Simulation summary

formula & space group & system & method & remark & E$_f$ [eV atom⁻¹] & experiment \\
\hline
Co2FeSbO6 & R3 & - & r²SCAN+U & - & -1.53 & - \\
barium magnesium antimonide BaMg$_2$Sb$_2$ & P$\bar{3}$m1 & - & PBEsol & - & -0.78 & - \\
antimony phosphate & P2$_1$/m & - & rev-vdW-DF2 & - & -1.96 & - \\
calcium beryllium phosphide CaBe$_2$P$_2$ & P$\bar{3}$m1 & - & PBEsol & - & -0.77 & - \\
B2 NiZn & - & spin-paired calculation & r2SCAN & - & -0.24 & - \\
indium sulfide In$_3$S$_4$ & Fd$\bar{3}$m & - & r²SCAN+rVV10 & - & -0.68 & - \\
molybdenum titanium nitride MoTiN$_2$ & R3m & - & r2SCAN & - & -0.90 & - \\
mercury tantalum oxide HgTaO$_3$ & P$\bar{3}$1m & - & HSE06 & - & -2.14 & - \\
Ba-Au-Tl-Pb compound BaAuTlPb$_2$ & I4mm & - & r2SCAN & - & -0.47 & - \\
RhAcN & P4/mmm & - & r2SCAN & - & -0.91 & - \\
zirconium niobium nitride ZrNb$_7$N$_8$ & Cmmm & - & PBEsol & - & -1.31 & - \\
Pd4CuInSi & P4/mmm & - & r2SCAN & - & -0.53 & - \\
Ru-Co-Ni-Al compound RuCoNiAl$_3$ & P4mm & - & PBEsol & - & -0.65 & - \\
BeAl$_2$Sb$_2$Te & Imm2 & - & HSEsol & - & -0.29 & - \\
La-Mg-Al compound La$_2$MgAl$_3$ & R$\bar{3}$m & - & PBE & - & -0.41 & - \\
TaCCl$_4$F$_4$ & P1 & - & r²SCAN+rVV10 & - & -1.96 & - \\
LiCrSi$_2$O$_6$ pyroxene & C2/c & - & PBE & - & -2.48 & - \\
cesium lead chloride & I4/mcm & - & r²SCAN+rVV10 & - & -1.82 & - \\
Sm-Tl compound Sm$_5$Tl$_3$ & I4/mcm & - & PBE & - & -0.32 & - \\
Tb4Nb2O11 & P1 & - & PBE & - & -3.18 & - \\
NaMnPO$_4$·H$_2$O & Pmn2$_1$ & - & r²SCAN+U+rVV10 & - & -2.02 & - \\
potassium hexafluoronickelate(IV) & Fm$\bar{3}$m & spin-paired calculation & r2SCAN & - & -2.50 & K2NiF6 (Fm-3m): formation enthalpy = -1963 kJ/mol (at 298 K, by solution calorimetry) \\
ZrRuNiSi2 & I-4m2 & - & LAK & doubtful: it includes the strain energy of another functional's geometry & -0.77 & - \\
rubidium niobium molybdenum oxide RbNbMoO$_6$ & Cc & - & r2SCAN & - & -2.51 & - \\